First-principles data

HgPb<sub>3</sub>Se<sub>3</sub>Te (R3m) by GFN1-xTB (tight binding) => volume 29.3 Å³/atom
ScInGa<sub>2</sub>N<sub>4</sub> (Cm) by PET-OMat-S (machine-learned potential) => volume 11.2 Å³/atom
BaAu5In (I-4m2) by DFT (r2SCAN) => volume 21.6 Å³/atom
Na<sub>4</sub>AgVCl<sub>8</sub> (Cmmm) by r2SCAN+U+rVV10 => volume 23.7 Å³/atom
Ca<sub>5</sub>MgTe<sub>5</sub>S (Cm) by DFT (PBEsol) => volume 28.9 Å³/atom
ZrIrGa (Pnma) by DFT (r2SCAN) => volume 17.2 Å³/atom
C<sub>9</sub>H<sub>14</sub>BrCl<sub>3</sub> (P-1) by r2SCAN+rVV10 => volume 10.2 Å³/atom
Nd<sub>2</sub>GeB<sub>2</sub>O<sub>8</sub> (Pbcn) by DFT (r2SCAN) => volume 11.3 Å³/atom; vs experiment: volume 11.18 Å³/atom (293 K, diffraction)